Simulation summary

At the r2SCAN+rVV10 level, tetragonal Bi2MnCa (P4/nmm) shows a ρ_calc of 7.71 g cm⁻³.

At the r2SCAN with HSE06 band edges level, Al incorporated on the Zn sublattice (Al_Zn) in kesterite ZnCu2GeS4 (in the growth that favours it most) shows a defect formation energy of the +1 charge state for E_F at the valence band edge of -0.42 eV.

According to DFT (PBEsol), cubic NiWTi2 (Fm-3m) has a magnetization M of 0.00 μB/atom.

According to r2SCAN meta-GGA, Au6GaGe (P-1) has a per-atom electron population of the occupied Au(5d) states of 9.7, a barycentre of the filled part of the Au 5d band referenced to the Fermi energy of -4.65 eV, a per-atom electron population of the occupied Ga(4s) states of 1.5, a barycentre of the filled part of the Ga 4s band referenced to the Fermi energy of -6.51 eV, a per-atom electron population of the occupied Ga(4p) states of 2.3 and a barycentre of the filled part of the Ga 4p band referenced to the Fermi energy of -4.23 eV.

According to r2SCAN+U, triclinic CoNa3O3 (P-1) has an electron effective mass along an axis tilted 2 degrees from [01−1] of 2.3 m0, an electron effective mass m_e* along the a direction of 3.2 m0 and an electron effective mass along an axis tilted 6 degrees from [011] of 28 m0.

According to r2SCAN meta-GGA, Y3ZnGa3Sn2 (P-62m) has a per-atom electron population of the occupied Ga(4p) states of 2.3, a barycentre of the filled part of the Ga 4p band referenced to the Fermi energy of -3.42 eV, a per-atom electron population of the occupied Sn(5s) states of 1.2, a barycentre of the filled part of the Sn 5s band referenced to the Fermi energy of -7.98 eV, a per-atom electron population of the occupied Sn(5p) states of 2.9 and a barycentre of the filled part of the Sn 5p band referenced to the Fermi energy of -2.86 eV.

According to PBEsol+DMFT at 600 K with a fixed double counting, paramagnetic, monoclinic Al7Co2Fe2 (C2/m) has a DMFT spectral gap in the paramagnetic state of 0.0 eV, a ratio of the DMFT effective mass to the band mass of 1.75, a Sommerfeld coefficient γ per formula unit from DMFT of 40.1 mJ/(mol K²), a largest single-axis instantaneous local moment from dynamical mean-field theory of 1.79 Bohr magnetons and a largest long-lived local moment of the paramagnet along a single axis from dynamical mean-field theory of 0.68 Bohr magnetons.

At the r2SCAN meta-GGA level, AlB2-type TaB2 (P6/mmm) shows a compression modulus of 317 GPa. Measurements on it find a bulk modulus of 336.3 GPa (AlB2-type hexagonal, powder, equation of state from high-pressure X-ray diffraction).

At the r2SCAN with HSE06 band edges level, N incorporated on the O sublattice (N_O) in monoclinic SrBa5O6 (C2/m) (site 4i at 0.26 0 0.75) shows a spectral width of the emission at T = 300 K (h⁺ capture, initial q = -1) of 0.50 eV.

At the r2SCAN meta-GGA level, orthorhombic Pt2PdIrBa8 (Cmmm) shows a N(E_F) with SOC of 0.42 per eV per atom.

According to r2SCAN meta-GGA, orthorhombic Zn2Sr (Imma) has a spectral position of the reflectivity minimum of 700 nm and a dip reflectance of 54 %.

According to DFT (PBEsol), monoclinic HgV (P21/m) has a minimum nearest-neighbour distance for Hg of 2.854 Å.

At the r2SCAN+rVV10 level, orthorhombic GaGeAt (Cmcm) shows a cell volume per atom of 31.1 Å^3/atom.

According to r2SCAN meta-GGA, monoclinic Al2Sr3O6 (C2/c) has a ρ_calc of 4.34 g cm⁻³, an energy relative to competing phases of 48 meV/atom and a cohesive energy of 5.86 eV per atom.

At the r2SCAN meta-GGA level, monoclinic MgSnP2O8 (C2/m) shows a conduction-band density-of-states effective mass of 0.58 m0, a CB effective density of states at 300 K of 1.1e+19 cm⁻³, an energy separation to the next conduction band of 4.01 eV, a hole effective mass m_p* of 2.6 m0, a m*_DOS,h of 4.0 m0 and a valence-band effective DOS at 300 K of 2e+20 cm⁻³.

At the SCAN+rVV10 level, Al incorporated on the Si sublattice (Al_Si) (site 5 of 5) in trigonal Sn5Ge2Si5 (P3m1) (1 in 15) shows a D(E) averaged from about 0.4 eV below to about 0.4 eV above E_F of 0.088 states/eV per atom.